monoclinic MoO2 (space group P21/c); DFT-PBEsol; E_form -2.02 eV atom⁻¹; vs experiment: formation enthalpy = -588.7 kJ/mol, or -2.034 eV/atom (298 K)
YMgAu₂ (space group Fm-3m), wavelength: 633, thickness: 10; DFT-PBE; smallest principal value of ħω_p 6.40 eV; reflectivity R(λ = 633 nm) 65 %; Q_LSP (−ε′/ε″) at 633 nm 1.15; L* colour parameter 76; a* (CIE 1976 L*a*b*) 9; b* (yellowness/blueness) 8
Ru2Be2Si (space group I4/mmm); DFT-r2SCAN; ρ 7.32 g/cm3; atomization energy per atom 5.18 eV atom⁻¹; DOS at EF 0.77 per eV per atom
Sm3Ga5TiO14 (space group P3); DFT-r2SCAN; V/N 12.4 Å3/atom
A15 Nb3Sn (space group Pm-3n); DFT-r2SCAN; V/N 18.6 Å3/atom; vs experiment: volume = 18.64 Å³/atom (diffraction)
ZnO:Ag ([Ag] = 10^15 cm⁻³, growth temperature 800 °C, anion share 1); HSE with 33% exact exchange; acceptor binding energy 1.46 eV
rocksaline MgMoN₂; PET-OMat-S (machine-learned potential); mean phonon thermal conductivity κph at a temperature of 300 K 50.30 W/m·K; phonon thermal conductivity perpendicular to the c-axis at 300 K 62.88 W/m·K; c-axis lattice thermal conductivity at 300 K 25.13 W/m·K; average κL at 300 K (isotopically pure) 60.87 W/m·K
CsCu2Se3 (space group Cmcm); DFT-r2SCAN (remark: the magnetic order is undecided); max. atomic moment 0.11 μB; saturation magnetization 0.05 T; magnitude of the spin polarization at the Fermi level 3 %; magnetic energy difference ΔE = E_other − EFM (lowest-energy other order) 3 meV per magnetic atom
CaCuBi (space group P6₃/mmc); DFT-r2SCAN; V/N 24.8 Å3/atom
ScAlSi (space group Cmcm); DFT-r2SCAN; E_form -0.61 eV atom⁻¹
Rb₅Cl₄I (space group P4/mmm), at 0.5 GPa; DFT-PBE; calculated min. direct gap 4.005 eV
ThCoP (space group Pnma); DFT-r2SCAN; magnetization M 0.00 μ_B/atom
SrCu₃Zn₂ (space group P6/mmm); DFT-r2SCAN; E_form -0.14 eV atom⁻¹
V₃Co (space group Pm-3n), on the lattice of V3Ir; DFT-PBEsol; calculated Eg 0.00 eV
β-MnO₂; a learned potential, quasi-harmonic to first order, on a structure that the potential relaxed and DFT didn't; mean linear thermal expansivity at 300 K calculated with a machine-learned force field (MLFF) 5.2 ppm/°C; linear thermal expansivity α averaged over 300–1000 K with a machine-learned force field 7.0 ppm/°C; Grüneisen parameter γ at 300 K (MLIP) 1.15; (∂P/∂T)_V at 300 K from a machine-learned interatomic potential 3.61 MPa/K; a-axis CTE at 300 K (MLIP) 4.8 ppm/°C; αb (300 K, MLIP) 4.8 ppm/°C; vs experiment: linear thermal expansion coefficient = 8.53 10⁻⁶/K (powder, 298 to 673 K, high-temperature in situ X-ray diffraction in air), linear thermal expansion coefficient = 9.3 10⁻⁶/K (powder, in the basal plane, 298 to 673 K, high-temperature in situ X-ray diffraction in air)
Cs₂SnBr₂Cl₄ (space group I4/mmm); optB88-vdW (remark: doubtful: the cell and its end members may not have kept one structure); mixing energy relative to Cs₂SnCl₆ and Cs₂SnBr₆ in the Fm-3m structure 4.748 meV atom⁻¹